Computed values

At the HSE06 level, tetragonal Cu6ZnFe2Sn3S12 [I-4] shows a calculated band gap Eg of 1.4 eV. According to r2SCAN+rVV10, orthorhombic Na-Sr-Eu-Bi compound Na3SrEu2Bi3 [Amm2] has a conduction-band effective mass of 0.13 m0. At the r2SCAN+rVV10 level, orthorhombic cesium americium iodide (CsAmI3) [Cmcm] shows an atomic volume of 45 A^3/atom. At the PBEsol level, orthorhombic barium copper oxide (BaCu2O3) [Cmmm] shows an atomic volume of 15 A^3/atom. According to HSE06, calcium ferrite-type CaAl2O4 [Pnma] has an optical permittivity ε_opt of 3.26, a refractive index (RI) of 1.80, a double refraction of 0.010, a normal-incidence reflectance below the band gap of 0.082 and an electronic contribution to the polarizability of 6.75 Å³ per formula unit. Experimentally, CaAl2O4 (P21/c) has a refractive index of 1.643 (at 589 nm) and a size of the birefringence of 0.02 (single crystal, at 589 nm). According to r2SCAN+rVV10, hexagonal Rh2SbTe2 [P6_3/mmc] has a resistivity × MFP, worst axis of 32.3 ×10⁻¹⁶ Ω m². According to r2SCAN, a (10-10)-oriented surface of hexagonal manganese gold selenide (MnAuSe2) [P6_3/mmc] has a work function φ of 5.5 eV. According to HSE06, Mg30CoSnO32 [P4/mmm] has a size of the largest magnetic moment inside any cobalt atomic sphere of 2.52 Bohr magnetons. According to r2SCAN, monoclinic barium beryllium hydride (BaBe2H6) [C2/c] has a density of states effective mass for electrons of 0.62 m0, an effective density of states in the conduction band at 300 K of 1.2e+19 cm^-3, an energy separation to the next conduction band of 0.87 eV, a hole effective mass mh* of 1.6 m0, a density-of-states mass md* for holes of 2.9 m0 and a valence band effective density of states Nv at 300 K of 1.3e+20 cm^-3. According to r2SCAN with HSE06 band edges, the H interstitial (H_i) in 15R-zinc sulfide [R3m] (growth conditions giving the lowest defect formation energy) has an energy of defect formation with the Fermi level at the gap centre of 2.16 eV. At the rev-vdW-DF2 level, monoclinic phosphorus pentaselenide (P2Se5) [C2/m] shows an atomic volume of 23 A^3/atom. Experimentally, P2Se5 (P21/c) has a volume of 26.97 Å³/atom (295 K, diffraction). According to PBEsol, Zr4BN3 [Pm-3m] has a lowest zone-center optical phonon frequency (negative if imaginary) of 204.9 cm-1. According to r2SCAN with HSE06 band edges, Zr3Al on top of Al2O3 (remark: a learned potential made the glass; doubtful) has a p-type barrier height of 4.75 eV. At the HSE06 + SOC level, p-type carriers in monoclinic Sr6Se5S [C2/m] shows a maximum PF/τ at 300 K of 6.4 ×10¹⁰ W/(m K² s), a maximum PF/τ at 600 K of 17 ×10¹⁰ W/(m K² s) and a maximum PF/τ at 900 K of 30 ×10¹⁰ W/(m K² s). At the r2SCAN level, cubic Ba2DySbO6 [Fm-3m] shows a barium 5p occupation number per atom of 5.9, an occupied Ba 5p band center relative to the valence band maximum of -10.65 eV, a dysprosium 5d occupation number per atom of 1.4, an occupied Dy 5d band center relative to the valence band maximum of -2.48 eV, an antimony 5s occupation number per atom of 0.7 and an occupied Sb 5s band center relative to the valence band maximum of -7.23 eV. At the r2SCAN level, monoclinic Co-Sn compound CoSn [C2/m] shows a DOS(EF) of 0.44 per eV per atom. At the HSE06 + SOC level, electrons in PdSb2F12 [P-1] (remark: The electrons are so heavy that they may hop rather than move in bands, which the calculation assumes) shows a maximum PF/τ at 300 K of 12 ×10¹⁰ W/(m K² s), a maximum PF/τ at 600 K of 15 ×10¹⁰ W/(m K² s) and a maximum PF/τ at 900 K of 15 ×10¹⁰ W/(m K² s). At the HSE06 + SOC level, p-type carriers in body-centered cubic silver phosphate shows a S at carrier concentration 1e+18 cm⁻³ and T = 900 K of 789 μV K⁻¹, a S at carrier concentration 1e+19 cm⁻³ and T = 900 K of 591 μV K⁻¹, a S at carrier concentration 1e+20 cm⁻³ and T = 900 K of 393 μV K⁻¹ and a S at carrier concentration 1e+21 cm⁻³ and T = 900 K of 200 μV K⁻¹. According to r2SCAN, amorphous In62Sn24W14 oxide (remark: a learned potential made the glass) has a static relative permittivity of 17.919. According to r2SCAN, tetragonal Zr-Cu-Ga compound ZrCu2Ga2 [I4/mmm] has a mean net atomic charge of Zr from Bader analysis of 1.56 e, a mean net atomic charge of Cu from Bader analysis of -0.33 e and a mean net atomic charge of Ga from Bader analysis of -0.45 e. At the r2SCAN level, rhombohedral CmSb5O12 [R-3m] shows a magnitude of the Cm spin magnetic moment with spin-orbit coupling of 6.52 Bohr magnetons and a net spin moment μS from a spin-orbit calculation of 6.84 μB per formula unit. According to r2SCAN, the (02-21) surface of Mg2SiO4 [P-3m1] (remark: may be polar) has a surface formation energy of 1.6 J/m². According to G₀W₀@r2SCAN, before the exciton, orthorhombic distrontium germanide has a calculated G0W0 band gap without excitonic effects of 0.94 eV. According to r2SCAN+rVV10 with HSE06 band edges, a Te vacancy (V_Te) in trigonal bismuth tin telluride (Bi4SnTe7) [P-3m1] (Wyckoff position 2d (1/3, 2/3, 0.65), most favorable growth conditions for the defect) (remark: further charges may be stable) has an energy of defect formation with the Fermi level at the gap centre of 1.32 eV. At the r2SCAN level, orthorhombic magnesium beryllium oxide (MgBeO2) [Pna2_1] (remark: signs depend on the cell's orientation) shows a piezoelectric matrix element d15 (strain-charge form) of -5.6 pC/N, a piezoelectric matrix element d24 (strain-charge form) of -3.3 pC/N, a piezoelectric matrix element d31 (strain-charge form) of -3.4 pC/N, a piezoelectric matrix element d32 (strain-charge form) of -6.3 pC/N and a piezoelectric matrix element d33 (strain-charge form) of 10.8 pC/N. At the r2SCAN+rVV10 level, orthorhombic Ba2GaSbS5 [Pnma] (calculated at 300 K) shows an upper cut-off frequency enclosing 50% of the integrated spectral thermal conductivity κ(ω) for 100 nm grains of 36 cm-1 and an upper cut-off frequency enclosing 90% of the integrated spectral thermal conductivity κ(ω) for 100 nm grains of 80 cm-1. According to r2SCAN, trigonal Y-Mg-Pt-Zn compound YMgPt2Zn2 [P-3m1] has a DOS(EF) of 0.35 per eV per atom. At the PBEsol level, tetragonal Ti2CrIr2NiGa2 [P-4m2] (remark: without LO-TO splitting) shows a maximum zone-center phonon frequency (no LO-TO splitting) of 286 cm-1. According to PET-MAD-S 1.6 (machine-learned potential), Sc2S2Se [Immm] (+2% uniaxial strain along [001]) has an atomic volume of 23 A^3/atom. At the r2SCAN level, MgGaAl [Pnma] shows an imaginary part of the interband dielectric function at 3 eV of 19 and an imaginary part of the interband dielectric function at 5 eV of 3.2. At the r2SCAN+rVV10 level, monoclinic In(SeH)Se [Cc] shows an EFG Vzz (In) of -10.3 ×10²¹ V/m², an EFG asymmetry parameter η at the In site of 0.13, a magnitude of the In quadrupole coupling constant of 193 MHz, a highest NQR transition frequency for In of 32.1 MHz, an EFG Vzz (H) of 1.54 ×10²¹ V/m² and an EFG asymmetry parameter η at the H site of 0.12. According to r2SCAN, tetragonal manganese gold tin sulfide (Mn2AuSnS4) [I-42m] has a magnetization M of 0.0 Bohr magnetons per atom.